Sr4GeO6 (space group R-3c) (compare: mixture) was studied in RPBE, where its RPBE equilibrium volume equals 15.50 Å^3/atom and its ΔEf (RPBE) equals -2.300 eV per atom.
Measurements on CaAlF5 (C2/c) find a volume of 13.09 Å³/atom (diffraction). Within RPBE, CaAlF5 (space group No. 62) (compare: mixture) is found to have a RPBE equilibrium volume of 14.26 Å^3/atom and a ΔEf (RPBE) of -3.593 eV per atom.
Within RPBE, Hg6B8O15 (space group P2/c) (compare: mixture) is found to have a RPBE equilibrium volume of 21.93 Å^3/atom and a ΔEf (RPBE) of -1.611 eV per atom.
Bi2SnTe2 (space group P-3m1) (compare: elements) was studied in RPBE, where its RPBE equilibrium volume equals 37.22 Å^3/atom and its ΔEf (RPBE) equals -0.183 eV per atom.
Within RPBE, CsTaTe3 (space group No. 194) (compare: unasked) is found to have a RPBE equilibrium volume of 43.18 Å^3/atom and a ΔEf (RPBE) of -0.614 eV per atom.
In the lab, FePO4 (P3121) shows a volume of 13.73 Å³/atom (diffraction). In the lab, FePO4 (phase not stated) shows a formation enthalpy of -1297 kJ/mol. FePO4 (space group No. 21) (compare: structure) was studied in RPBE, where its RPBE equilibrium volume equals 26.52 Å^3/atom, its ΔEf (RPBE) equals -1.738 eV per atom and its highest RPBE on-site magnetic moment equals 3.64 Bohr magnetons.
PrNiH3 (space group No. 63) (compare: mixture) was studied in RPBE (remark: 4f levels left out), where its RPBE equilibrium volume equals 11.07 Å^3/atom and its ΔEf (RPBE) equals -0.341 eV per atom.